GeSi3C4 (Pmm2) was studied in PBE0, where its calculated energy band gap equals 3.1 eV.
BiIrSe2S (Pnma) was studied in HSE06, where its calculated energy band gap equals 0.7 eV.
Within HSE06, orthorhombic PdK2Te2 (Immm) is found to have a calculated energy band gap of 0.9 eV.
Within r²SCAN+rVV10, tetragonal TaSbO5 (I4mm) (at 20 GPa) is found to have a calculated energy band gap of 1.7 eV.
monoclinic Al2AgTe3I (Cm) was studied in HSE06, where its calculated energy band gap equals 2.0 eV.
Within r²SCAN, trigonal SrBaSiO4 (P3m1) is found to have a calculated energy band gap of 5.0 eV.
orthorhombic RuSnS (Pmn2_1) was studied in r²SCAN, where its calculated energy band gap equals 0.0 eV.
cubic Hg3Ca (Pm-3m) was studied in r²SCAN, where its calculated energy band gap equals 0.0 eV. When Hg3Ca (hP8 (Ni3Sn type), P63/mmc) is measured, the band gap is 0 eV (a metal, no gap).
half-Heusler CoTiSb (-1.2% biaxial strain in the (001) plane) was studied in GW (G₀W₀@PBE), where its calculated energy band gap equals 1.4 eV.
AlBS3 (P-1) was studied in HSEsol, where its calculated energy band gap equals 3.2 eV.
ZB GaAs (at 4 GPa) was studied in PBE, where its calculated energy band gap equals 0.6 eV. In the lab, GaAs (zincblende, F-43m) at ambient pressure shows a band gap of 1.42 eV (297 K, earlier measurement quoted from literature).
Within DD-r²SCANH with spin-orbit coupling, tetragonal AgLi4I5 (I-4) is found to have a calculated energy band gap of 5.6 eV.
CuAu-I AlGaAs2 (+2.4% biaxial strain in the (110) plane, other dimensions held) was studied in PBEsol, where its calculated energy band gap equals 0.6 eV.
Within rSCAN, tetragonal NbScO4 (P-4m2) (at 6 GPa) is found to have a calculated energy band gap of 2.2 eV. In experiments on NbScO4 (monoclinic wolframite-type, P2/c) at ambient pressure, the band gap is 4.8 eV (powder, UV-vis diffuse reflectance).
Within HSE06@PBE, rhombohedral ZnSiN2 (R-3m) (+1.6% biaxial strain in the (0001) plane) is found to have a calculated energy band gap of 3.4 eV.
trigonal Ge2SbBiTe5 (P3m1) was studied in HSEsol, where its calculated energy band gap equals 0.6 eV.
InAl2As3 (P3m1) was studied in GW (G₀W₀@PBE), where its calculated energy band gap equals 1.6 eV.
delafossite CuLaO2 (R-3m) was studied in PBE, where its calculated energy band gap equals 2.5 eV.
A sheet of Sc2P2SeS3Te2 was studied in HSE06, where its calculated energy band gap equals 1.5 eV.
Within HSE06, monoclinic Al3InSe6 (Pc) is found to have a calculated energy band gap of 2.4 eV.
Ga2Sb2Te5 (R3m) was studied in HSE06, where its calculated energy band gap equals 0.6 eV.
monoclinic Mg2GeSiN4 (Pc) was studied in HSE06@PBE, where its calculated energy band gap equals 4.8 eV.
NaBe4P3 (R-3m) was studied in DD-r²SCANH, where its calculated energy band gap equals 1.6 eV.
Within HSE06, monoclinic Ti2Ba2SiO8 (Pc) is found to have a calculated energy band gap of 5.5 eV.
cubic MgBa3S4 (Pm-3m) was studied in PBE0@PBE, where its calculated energy band gap equals 2.3 eV.
cubic Hf2PbSrO6 (Fm-3m) (on the lattice of SrCaHf2O6) was studied in PBE0, where its calculated energy band gap equals 5.3 eV.
tetragonal AgO2 (P4_2/mmc) was studied in r²SCAN, where its calculated energy band gap equals 0.0 eV.
Within r²SCAN+rVV10, trigonal MgScSbTe (P3m1) is found to have a calculated energy band gap of 0.4 eV.
AlIn3P4 (P-43m) was studied in HSE06@PBE, where its calculated energy band gap equals 2.0 eV. As measured, AlIn3P4 (alloy, P63mc) has a band gap of 2.05 eV (nanostructure, 300 K, cathodoluminescence).
corundum-type Ti2O3 was studied in r²SCAN, where its calculated energy band gap equals 0.0 eV. Experiment gives it a band gap of 0.1 eV.
triclinic MoWCa6O12 (P-1) was studied in r²SCAN, where its calculated energy band gap equals 2.9 eV.
triclinic Sc2PtBaS6 (P-1) was studied in HSE06, where its calculated energy band gap equals 2.1 eV.